| Compound | Space group | System | Functional | Remark | Result | experimental value |
|---|---|---|---|---|---|---|
| V2Ga3 | P4/m | - | r2SCAN | - | Ga–Ga nearest-neighbor distance 2.53 Å; d$_{NN}$(V–Ga) 2.54 Å | - |
| NbIr$_5$Al$_4$ | P4/mmm | - | r2SCAN | - | calculated electronic band gap 0.0 eV | - |
| ZrNiRhIr | Pmmm | - | r2SCAN | - | real part ε$_1$ of the complex permittivity for 633 nm light 15; imaginary part of the relative permittivity at 633 nm 21 | - |
| BaRuIrB$_2$ | I$\bar{4}$m2 | - | r2SCAN | - | per-atom electron population of the occupied Ba(5p) states 6.0; occupied Ba 5p band centre relative to E$_F$ -13.77 eV; per-atom electron population of the occupied Ru(4d) states 7.4; occupied Ru 4d band centre relative to E$_F$ -2.80 eV; per-atom electron population of the occupied Ir(5d) states 7.9; occupied Ir 5d band centre relative to E$_F$ -3.63 eV | - |
| fluorite-type PtSn2 | Fm-3m | - | PBEsol + spin-orbit coupling | - | Eliashberg coupling constant λ 0.35; relative contribution of the three lowest phonon branches to λ 64 %; T$_c$ 0.00 K; T$_c$ (anisotropic) 0.00 K; renormalized Sommerfeld coefficient γ$_0$(1 + λ$_{ep}$) 3.3 mJ/(K² mol of formula units); density of states at the Fermi level for both spins 0.34 per eV per atom | - |
| Cr$_3$Co$_3$C | Fd$\bar{3}$m | - | r2SCAN | the magnetic order is undecided | magnetic moment 0.7 μB per atom | - |
| SrSnO$_2$ | Pmmn | - | HSE06+D3 | - | volume 20 Å³/atom | - |
| Mg6TiS8 | Fm-3m | - | DD-RSH-CAM | - | calculated electronic band gap 3.0 eV | - |
| Hf$_2$CoNi$_6$ | - | (001) slab, slab thickness of about 12 Å, indexed in the ordered cell, Ni atoms nearest the surface replaced with Ru | PBEsol+DMFT | - | maximum PM-phase persistent d-shell moment 0.292 Bohr magnetons; largest instantaneous d-shell magnetic moment 1.562 Bohr magnetons; mass enhancement m*/m 1.372 | - |
| Pmn21 AgCd2GaS4(100) on P42/mnm MgSb2O6(001) | - | - | r²SCAN+rVV10 with HSE06 band edges | - | E$_v$(AgCd$_2$GaS$_4$) - E$_v$(MgSb$_2$O$_6$) 1.09 eV; E$_c$(AgCd$_2$GaS$_4$) - E$_c$(MgSb$_2$O$_6$) 0.0418 eV | - |
| ErScS$_3$ | Pnma | - | r2SCAN | - | elastic modulus c$_{11}$ 190 GPa; elastic modulus c$_{12}$ 58.2 GPa; elastic modulus c$_{13}$ 62.8 GPa; elastic modulus c$_{22}$ 113 GPa; elastic modulus c$_{23}$ 46.6 GPa; elastic modulus c$_{33}$ 125 GPa | - |
| Ca$_2$C | P4/mmm | - | r2SCAN | - | C-site V$_{zz}$ -5.84 ×10²¹ V/m²; asymmetry parameter of the electric field gradient at C 0.00 | - |
| Hf$_5$Ga$_3$/zinc sulfide (001) interface | - | - | r2SCAN | - | interface energy 0.10 J/m² | - |
| ZrTiMoO6 | Pc | - | r²SCAN+U and HSE06 | - | elastic modulus c$_{44}$ 104 GPa; elastic modulus c$_{55}$ 102 GPa; elastic modulus c$_{66}$ 209 GPa; elastic modulus c$_{15}$ -8.2 GPa; elastic modulus c$_{25}$ 2.2 GPa; elastic modulus c$_{35}$ -0.9 GPa | - |
| Mg2GeO4 | Imma | - | r2SCAN | - | pressure coefficient of the band gap dE_g/dP 42.1 meV/GPa; calculated band gap volume deformation potential -6.88 eV; calculated direct band gap deformation potential ∂E$_g$,dir/∂ln V -7.09 eV; hydrostatic bulk modulus 163 GPa | Mg2GeO4 (Pnma): bulk modulus 124.6 GPa (powder, synchrotron XRD in a diamond-anvil cell) |
| Y$_3$Al$_3$Si | Imm2 | - | r2SCAN | - | Bader partial charge averaged over Y sites 1.51 e; Bader partial charge averaged over Al sites -0.64 e; Bader partial charge averaged over Si sites -2.61 e | - |
| Sr$_2$RhTaO$_6$ | I4/m | Rh on the Ta site ($\mathrm{Rh_{Ta}}$) | r²SCAN with HSE06 band edges | further charges may be stable | transition level ε(-/2-) measured from the VBM 1.67 eV; transition level ε(-/2-) measured down from the CBM 1.35 eV | - |
| LiMg2RuH7 | P63/mmc | Ru on Mg's site | HSE06 | further charges may be stable | transition level ε(4+/3+) measured from the VBM 0.48 eV; transition level ε(4+/3+) measured down from the CBM 4.07 eV; transition level ε(3+/2+) measured from the VBM 1.09 eV; transition level ε(3+/2+) measured down from the CBM 3.46 eV; transition level ε(2+/0) measured from the VBM 1.84 eV; transition level ε(2+/0) measured down from the CBM 2.71 eV | - |
| hafnium germanate | Cmmm | -1.2% isotropic strain within the (100) plane | HSE06 | - | calculated electronic band gap 3.5 eV | - |
| Pca21 PtGeSe(010) on Fd-3m Si(100) | - | - | r²SCAN+rVV10 with HSE06 band edges | - | E$_v$(PtGeSe) - E$_v$(Si) -0.312 eV; E$_c$(PtGeSe) - E$_c$(Si) -0.530 eV | - |
| Pb2HgF6 | Immm | - | HSE06 | - | calculated electronic band gap 4.2 eV | - |
| chalcopyrite ZnGeP2 | I-42d | Sb on Ge's site | r²SCAN, against HSE06's band edges | - | donor depth below E$_c$ 0.45 eV; acceptor CTL w.r.t. VBM 1.76 eV; distance of the deepest charge transition level from the closer band edge 0.45 eV; defect PL peak position 1.12 eV; classical energy barrier to non-radiative capture at the defect 0.99 eV | - |
| amorphous B$_{12}$Co$_{64}$Fe$_7$Zr$_{17}$ alloy | - | - | r2SCAN | a learned potential made the glass | isochoric specific heat capacity from harmonic phonons at 100 K 0.223 J g⁻¹ K⁻¹; isochoric specific heat capacity from harmonic phonons at 150 K 0.299 J g⁻¹ K⁻¹; isochoric specific heat capacity from harmonic phonons at 200 K 0.342 J g⁻¹ K⁻¹; isochoric specific heat capacity from harmonic phonons at 250 K 0.367 J g⁻¹ K⁻¹; isochoric specific heat capacity from harmonic phonons at 300 K 0.382 J g⁻¹ K⁻¹; isochoric specific heat capacity from harmonic phonons at 400 K 0.400 J g⁻¹ K⁻¹ | - |
| Sr$_{16}$Ti$_{15}$PoO$_{48}$ | R$\bar{3}$ | - | r2SCAN | - | density 5.29 g/cm³; energy above the convex hull of competing phases 18 meV/atom; cohesive energy 6.31 eV per atom | - |